DFT results

| Formula | Symmetry | System | Method | Surface ionization energy [eV] | experiment |
|---|---|---|---|---|---|
| β-rubidium silanide | - | (110) surface, 14.0 Å film | LDA | 4.25 | - |
| antifluorite Rb2S | Fm-3m | (110) surface, ending in half a plane of Rb2S over Rb2S, from the bulk band edges | HSE06 | 3.99 | - |
| Al4Sr3O9 | P-1 | (010) surface, top layer O, then Al, from the bulk band edges | HSE06 | 7.38 | - |
| wurtz-stannite CdAg2SiS4 | - | (010) surface, top layer Ag2S2, then SiS, from the bulk band edges | r2SCAN | 5.63 | - |
| Nb2Sn2O7 | Iba2 | (100) surface | r2SCAN | 5.17 | - |
| ZrNb3P6O24 | R3 | (10-14) surface, top layer Nb2O4, then O, from the bulk band edges | HSE06 | 5.89 | - |
| BeCd2O3 | Cmc21 | (100) surface, top layer O, then Cd, from the bulk band edges | HSE06 | 6.27 | - |
| SrCaYRuO6 | Pc | (010) surface, ending in O over O and Ca, from the bulk band edges | r2SCAN | 5.83 | - |
| SiAsN3 | P21 | (10-1) surface | r2SCAN | 7.04 | - |
| GaS | C2/m | sheet, 2 layers | r2SCAN+D3(BJ) | 6.06 | GaS (P63/mmc): surface ionisation energy 6.5 eV (ultraviolet photoemission in ultrahigh vacuum) |
| MoBi14O24 | P1 | (112) surface, top layer BiO, then Bi2O2 and Bi2O4, from the bulk band edges | HSE06 | 5.88 | - |
| CaFe4O6 | Cmcm | (001) surface, ending in CaO over O, from the bulk band edges | HSE06 | 3.07 | - |